{"formula": "ordered Ba0.5Sr0.5Sb2", "sg": "Pm", "case": "superlattice period 1 + 1", "xc": "PBEsol", "E_f [eV atom⁻¹]": -0.73}
{"formula": "La2AlPb", "sg": "Amm2", "xc": "LDA", "remark": "doubtful: it includes the strain energy of another functional's geometry", "E_f [eV atom⁻¹]": -0.52}
{"formula": "La3Si4Sn2", "sg": "C2/m", "xc": "r²SCAN", "E_f [eV atom⁻¹]": -0.58}
{"formula": "CsNaPuF6", "sg": "P-31c", "xc": "r²SCAN", "E_f [eV atom⁻¹]": -3.50}
{"formula": "La4Ge2Br3Cl", "sg": "Cm", "xc": "PET-MAD-S 1.6+D3(BJ) (machine-learned potential)", "E_f [eV atom⁻¹]": -1.90}
{"formula": "Mg4Hg2Te3S3", "sg": "P1", "xc": "PBEsol", "E_f [eV atom⁻¹]": -0.76}
{"formula": "Hf2YB6", "sg": "P6/mmm", "xc": "RPA@r²SCAN", "E_f [eV atom⁻¹]": -0.89}
{"formula": "IrRa5Br5", "sg": "C2/m", "xc": "r²SCAN+rVV10", "E_f [eV atom⁻¹]": -1.65}
{"formula": "Al2Te3", "sg": "I41md", "xc": "PET-OMat-S (machine-learned potential)", "E_f [eV atom⁻¹]": -0.44, "experiment": "Al2Te3 (phase not stated): formation enthalpy = -78 kcal/mol (298 K, combustion microbomb calorimetry)"}
{"formula": "In3V2Sc4N3", "sg": "C2/c", "xc": "r²SCAN", "E_f [eV atom⁻¹]": -1.15}
{"formula": "HfAg2TeO6", "sg": "R3", "xc": "r²SCAN", "E_f [eV atom⁻¹]": -1.57}
{"formula": "Pd5PbP", "sg": "P4/mmm", "xc": "r²SCAN", "E_f [eV atom⁻¹]": -0.44}
{"formula": "ZrRh3Ba4O12", "sg": "R-3m", "xc": "r²SCAN", "E_f [eV atom⁻¹]": -2.32}
{"formula": "Y6IrI10", "sg": "P-1", "xc": "r²SCAN+rVV10", "E_f [eV atom⁻¹]": -1.48}
{"formula": "thortveitite-type Sc2Ge2O7", "xc": "r²SCAN", "E_f [eV atom⁻¹]": -2.79}
{"formula": "Hg(ClO4)2·6H2O", "sg": "P-3m1", "xc": "r²SCAN+rVV10", "E_f [eV atom⁻¹]": -0.69}
{"formula": "NbNi3", "sg": "Pmmn", "case": "on the r2SCAN structure", "xc": "RPA", "E_f [eV atom⁻¹]": -0.27, "experiment": "formation enthalpy = -130 kJ/mol, or -0.33 eV per atom (by calorimetry)"}
{"formula": "Ni2PdPt2Fe2", "sg": "C2/m", "xc": "BEEF-vdW", "remark": "doubtful: it includes the strain energy of another functional's geometry", "E_f [eV atom⁻¹]": -0.09}
{"formula": "Ni2PtFe2Mn", "sg": "P2/m", "xc": "AM05", "remark": "doubtful: it includes the strain energy of another functional's geometry", "E_f [eV atom⁻¹]": -0.04}
{"formula": "Rb2AuF6", "sg": "C2/m", "xc": "r²SCAN", "E_f [eV atom⁻¹]": -2.07}
{"formula": "HgSnCs2I6", "sg": "R-3", "xc": "PBEsol", "E_f [eV atom⁻¹]": -1.05}
{"formula": "AgCdAlTe3", "sg": "Cc", "xc": "r²SCAN+rVV10", "E_f [eV atom⁻¹]": -0.42}
{"formula": "Co13Fe2", "sg": "P-1", "xc": "r²SCAN", "E_f [eV atom⁻¹]": 0.00}
{"formula": "ZnGeSiO5", "sg": "P1", "xc": "r²SCAN", "E_f [eV atom⁻¹]": -2.20}